First-principles data

compound & symmetry & case & theory & remark & result & experimental value \\
\hline
VSn2TaTe7Se & Pm & P = 4 GPa & PBEsol+DMFT & - & Sommerfeld coefficient γ 13.88 mJ/(mol K²) & - \\
Nb2V3Mn & P63/mmc & - & DFT (r2SCAN) & - & energy above the convex hull 16 meV/atom; cohesive energy Ec 5.11 eV atom⁻¹; total density of states (TDOS) at EF 0.51 per eV per atom; bare Sommerfeld coefficient 7.20 mJ/(mol K²); ρ 7.40 g/cm³ & - \\
Ti2RhPt9 & P4/mmm & - & DFT (r2SCAN) & - & energy above the convex hull 31 meV/atom; cohesive energy Ec 6.12 eV atom⁻¹; total density of states (TDOS) at EF 0.90 per eV per atom; bare Sommerfeld coefficient 25.4 mJ/(mol K²); ρ 18 g/cm³; formation energy E_f calculated with spin–orbit coupling (SOC) -0.608 eV atom⁻¹ & - \\
PrCo12B6 & R-3m & - & DFT (r2SCAN) & - & energy above the convex hull 0.0 meV/atom; total density of states (TDOS) at EF 0.54 per eV per atom; bare Sommerfeld coefficient 24.3 mJ/(mol K²); ρ 8.03 g/cm³; total moment (4f moments not included) 9.62 μB per formula unit & - \\
MgPd4Ag & C2/m & - & DFT (r2SCAN) & - & energy above the convex hull 79 meV/atom; cohesive energy Ec 3.76 eV atom⁻¹; total density of states (TDOS) at EF 0.45 per eV per atom; bare Sommerfeld coefficient 6.30 mJ/(mol K²); ρ 9.89 g/cm³ & - \\
ZrTi2O & Cmmm & - & PBEsol+DMFT & - & Sommerfeld coefficient γ 7.776 mJ/(mol K²) & - \\
Sc6SbAs2Te3 & C2/m & - & DFT (r2SCAN) & - & energy above the convex hull 41 meV/atom; cohesive energy Ec 4.69 eV atom⁻¹; total density of states (TDOS) at EF 0.41 per eV per atom; bare Sommerfeld coefficient 11.5 mJ/(mol K²); ρ 5.36 g/cm³; formation energy E_f calculated with spin–orbit coupling (SOC) -1.409 eV atom⁻¹ & - \\
MgZrCo2Ni2 & Imm2 & superlattice with a 1 + 1 repeat & PBEsol+DMFT & - & Sommerfeld coefficient γ 30.084 mJ/(mol K²) & - \\
Sc3CoAl3Ge2 & P-62m & - & PBEsol+DMFT & - & Sommerfeld coefficient γ 7.506 mJ/(mol K²) & - \\
filled skutterudite Co4SnSb12 & - & - & DFT (r2SCAN) & - & energy above the convex hull 86 meV/atom; cohesive energy Ec 3.15 eV atom⁻¹; total density of states (TDOS) at EF 0.36 per eV per atom; bare Sommerfeld coefficient 14.4 mJ/(mol K²); ρ 7.90 g/cm³; formation energy E_f calculated with spin–orbit coupling (SOC) -0.045 eV atom⁻¹ & - \\
SrCr2C2 & I4/mmm & +0.5% (001) biaxial strain & PBEsol+DMFT & - & Sommerfeld coefficient γ 20.730 mJ/(mol K²) & - \\
Eu5Pt2 & C2/c & - & DFT (r2SCAN) & - & energy above the convex hull 0.0 meV/atom; cohesive energy Ec 3.92 eV atom⁻¹; total density of states (TDOS) at EF 0.77 per eV per atom; bare Sommerfeld coefficient 12.67 mJ/(mol K²); ρ 8.83 g/cm³; formation energy E_f calculated with spin–orbit coupling (SOC) -0.721 eV atom⁻¹ & - \\
Fe2PdAl2B2 & Cmmm & - & PBEsol+DMFT & - & Sommerfeld coefficient γ 35.861 mJ/(mol K²) & - \\
MnFe2Ni & P4/mmm & - & PBEsol+DMFT & - & Sommerfeld coefficient γ 40.20 mJ/(mol K²) & - \\
LaNi5Cu7 & Imm2 & - & DFT (r2SCAN) & - & energy above the convex hull 43 meV/atom; cohesive energy Ec 4.25 eV atom⁻¹; total density of states (TDOS) at EF 0.58 per eV per atom; bare Sommerfeld coefficient 17.8 mJ/(mol K²); ρ 8.79 g/cm³ & - \\
Ca2Pt5P2 & P4/mmm & - & DFT (r2SCAN) & - & energy above the convex hull 86 meV/atom; cohesive energy Ec 5.31 eV atom⁻¹; total density of states (TDOS) at EF 0.26 per eV per atom; bare Sommerfeld coefficient 5.49 mJ/(mol K²); ρ 12.42 g/cm³; formation energy E_f calculated with spin–orbit coupling (SOC) -0.896 eV atom⁻¹ & - \\
InNbS2 & P-6m2 & - & DFT (r2SCAN) & - & energy above the convex hull 38 meV/atom; cohesive energy Ec 4.69 eV atom⁻¹; total density of states (TDOS) at EF 0.40 per eV per atom; bare Sommerfeld coefficient 3.80 mJ/(mol K²); ρ 5.60 g/cm³ & - \\
BaAg2SnSe2S2 & C2 & - & r²SCAN+rVV10 & - & lattice vibrational entropy at 50 K 68.0 J/(mol K); lattice vibrational entropy at 100 K 150.4 J/(mol K); lattice vibrational entropy at 200 K 264.8 J/(mol K); lattice vibrational entropy at 298 K 338.4 J/(mol K); lattice vibrational entropy at 600 K 474.4 J/(mol K); lattice vibrational entropy at 1000 K 575.2 J/(mol K) & - \\
amorphous Ti54Ni46 & - & - & DFT (r2SCAN) & a learned potential made the glass; some cells are partly ordered & total density of states (TDOS) at EF 0.90 per eV per atom; Sommerfeld constant from the bare density of states 2.5 ×10⁻⁴ k_B/K per atom & - \\
FeCd3In8Sn4As16 & I-4m2 & - & a learned potential, harmonic, at constant volume, without any electrons' part, on a structure that the potential relaxed and DFT didn't & - & MLIP harmonic CV(298 K) 755 J/(mol K) & - \\
Zr2FePd9 & P4/mmm & - & DFT (r2SCAN) & - & energy above the convex hull 0.0 meV/atom; cohesive energy Ec 5.04 eV atom⁻¹; total density of states (TDOS) at EF 0.16 per eV per atom; bare Sommerfeld coefficient 4.4 mJ/(mol K²); ρ 10.69 g/cm³ & - \\
Mn4Pt15Ga & P4/mmm & - & DFT (r2SCAN) & - & energy above the convex hull 6 meV/atom; cohesive energy Ec 5.55 eV atom⁻¹; total density of states (TDOS) at EF 0.74 per eV per atom; bare Sommerfeld coefficient 34.6 mJ/(mol K²); ρ 17.87 g/cm³; formation energy E_f calculated with spin–orbit coupling (SOC) -0.477 eV atom⁻¹ & - \\
BaAu2Bi4 & P42/mnm & - & r²SCAN+rVV10 & - & energy above the convex hull 68 meV/atom; cohesive energy Ec 3.20 eV atom⁻¹; total density of states (TDOS) at EF 0.47 per eV per atom; bare Sommerfeld coefficient 7.70 mJ/(mol K²); ρ 11.03 g/cm³; formation energy E_f calculated with spin–orbit coupling (SOC) -0.321 eV atom⁻¹ & - \\
TlFeSe2 & C2/m & uniaxial [010] strain of -3% & PBEsol+DMFT & not the ground state & Sommerfeld coefficient γ 9.744 mJ/(mol K²) & - \\
RhPt4 & - & (110)-oriented film, around 9 Å thick, {210} surface in the parent cubic setting, substitutional Pd on the outermost Pt sites & PBEsol+DMFT & - & Sommerfeld coefficient γ 23.535 mJ/(mol K²) & - \\
V6SnSi & Pm-3 & - & PBEsol+DMFT & - & Sommerfeld coefficient γ 47.048 mJ/(mol K²) & - \\
chalcopyrite lithium selenoindate (LiInSe2) & - & - & r²SCAN, harmonic, at constant volume & - & CV(298 K) from r2SCAN harmonic phonons 92.4 J/(mol K) & LiInSe2 (Pna21): heat capacity = 95.08 J/(mol K) (295 K, calorimetry) \\
B20 CoSi & P213 & - & DFT (r2SCAN) & - & energy above the convex hull 0.0 meV/atom; cohesive energy Ec 5.18 eV atom⁻¹; total density of states (TDOS) at EF 0.14 per eV per atom; bare Sommerfeld coefficient 0.68 mJ/(mol K²); ρ 6.86 g/cm³ & Sommerfeld coefficient = 1.3 mJ/(mol K²), density = 6.5 g/cm³ (B20) \\
YSc3Ni2 & Pmc21 & - & DFT (r2SCAN) & - & energy above the convex hull 52 meV/atom; cohesive energy Ec 4.52 eV atom⁻¹; total density of states (TDOS) at EF 0.89 per eV per atom; bare Sommerfeld coefficient 12.60 mJ/(mol K²); ρ 4.60 g/cm³ & - \\
ZnSiN2 (zinc silicon nitride) & I-42d & - & r²SCAN, harmonic, at constant volume & - & CV(298 K) from r2SCAN harmonic phonons 62.4 J/(mol K) & - \\
RaRe2O6 & Cmmm & - & DFT (r2SCAN) & - & energy above the convex hull 40 meV/atom; cohesive energy Ec 5.77 eV atom⁻¹; total density of states (TDOS) at EF 0.32 per eV per atom; bare Sommerfeld coefficient 6.84 mJ/(mol K²); ρ 9.10 g/cm³; formation energy E_f calculated with spin–orbit coupling (SOC) -2.034 eV atom⁻¹ & - \\
GdZnGe & P63/mmc & - & DFT (r2SCAN) & - & energy above the convex hull 0.0 meV/atom; cohesive energy Ec 3.87 eV atom⁻¹; total density of states (TDOS) at EF 0.19 per eV per atom; bare Sommerfeld coefficient 1.38 mJ/(mol K²); ρ 7.94 g/cm³ & - \\